{"formula": "HfLu₂O₄S", "sg": "Cmcm", "xc": "DFT-r2SCAN", "computed band-gap energy [eV]": 3.59}
{"formula": "BaNa₂SiO₄", "sg": "I4̄2m", "xc": "DFT-HSE06", "computed band-gap energy [eV]": 5.74}
{"formula": "SnB₂O₃F₂", "sg": "P31m", "xc": "DFT-HSE06", "computed band-gap energy [eV]": 5.80, "experiment": "band gap = 5.1 eV (powder, UV-vis reflectance)"}
{"formula": "K3LuBr6", "sg": "R3", "xc": "r²SCAN0", "computed band-gap energy [eV]": 6.85}
{"formula": "intermetallic Sr₂Mg₃Ga₅", "sg": "C222", "xc": "DFT-r2SCAN", "computed band-gap energy [eV]": 0.00}
{"formula": "chalcopyrite BeSiAs₂", "xc": "r²SCANh", "computed band-gap energy [eV]": 1.76}
{"formula": "Cs2BiTaO6", "sg": "Fm-3m", "xc": "DFT-HSE06", "computed band-gap energy [eV]": 1.27}
{"formula": "Na3Li3Al2P4", "sg": "Pmm2", "xc": "DFT-HSE06", "computed band-gap energy [eV]": 2.06}
{"formula": "Li4ScMgBi3", "sg": "R3m", "xc": "DFT-HSE06", "computed band-gap energy [eV]": 0.42}
{"formula": "Fe₂TeSe", "sg": "R3̄m", "case": "(112̄0)-oriented surface, film 3.6 angstroms in thickness", "xc": "DFT-PBEsol", "remark": "doubtful", "computed band-gap energy [eV]": 0.00}
{"formula": "2H-stannic sulfide", "sg": "P3̄m1", "case": "[11̄00] axis strained by -2.25%, remaining dimensions unchanged", "xc": "HSE06@PBE", "remark": "doubtful: the step to a band edge, which was taken from another method's bands, may not hold here", "computed band-gap energy [eV]": 1.93, "experiment": "unstrained SnS2 (hexagonal, P-3m1): band gap = 2.3 eV"}
{"formula": "intermetallic NbMoRhAl", "sg": "P4mm", "xc": "DFT-r2SCAN", "computed band-gap energy [eV]": 0.00}
{"formula": "TlAcSe₂ (thallium actinium selenide)", "sg": "I4₁/amd", "xc": "DFT-HSE06", "computed band-gap energy [eV]": 1.84}
{"formula": "BiI3-type dysprosium triiodide", "xc": "DFT-HSE06", "remark": "4f levels left out", "computed band-gap energy [eV]": 3.65}
{"formula": "rubidium auride", "sg": "Pm3̄n", "xc": "DFT-PBE", "computed band-gap energy [eV]": 3.17}
{"formula": "CaZn₂Sb₂ (calcium zinc antimonide)", "sg": "P3̄m1", "case": "1 GPa", "xc": "DFT-r2SCAN", "computed band-gap energy [eV]": 0.17, "experiment": "CaZn2Sb2 (P-3m1) at ambient pressure: band gap = 0.26 eV (polycrystal, thermal gap from the Seebeck maximum)"}
{"formula": "sodium yttrium sulfide", "sg": "R3̄m", "xc": "DFT-HSE06", "computed band-gap energy [eV]": 3.24, "experiment": "NaYS2 (R-3m): band gap = 4.01 eV (doped, band edge in photoluminescence excitation)"}
{"formula": "In2PSb", "sg": "R-3m", "case": "+1% biaxial strain in the (0001) plane", "xc": "DFT-PBEsol", "computed band-gap energy [eV]": 0.00}
{"formula": "rocksalt potassium hydride", "xc": "DFT-HSE06", "computed band-gap energy [eV]": 4.50}
{"formula": "rutile GeO2", "sg": "P42/mnm", "case": "-1.2% biaxial strain in the (001) plane", "xc": "DFT-PBEsol", "computed band-gap energy [eV]": 1.69, "experiment": "unstrained GeO2 (rutile, P42/mnm): band gap = 4.68 eV"}
{"formula": "ScGeO₂N", "sg": "P6₃/mmc", "xc": "DFT-HSE06", "computed band-gap energy [eV]": 3.30}
{"formula": "Na₂CoTe₂ (sodium cobalt telluride)", "sg": "Ibam", "xc": "r²SCAN+rVV10", "computed band-gap energy [eV]": 1.07}
{"formula": "Tl₄SiS₄", "sg": "Cc", "xc": "HSEsol", "computed band-gap energy [eV]": 2.41, "experiment": "Tl4SiS4 (phase not stated): band gap = 2.2 eV"}
{"formula": "Sm₃Ga₅TiO₁₄ (samarium gallium titanium oxide)", "sg": "P3", "xc": "DFT-r2SCAN", "remark": "4f levels left out", "computed band-gap energy [eV]": 3.82}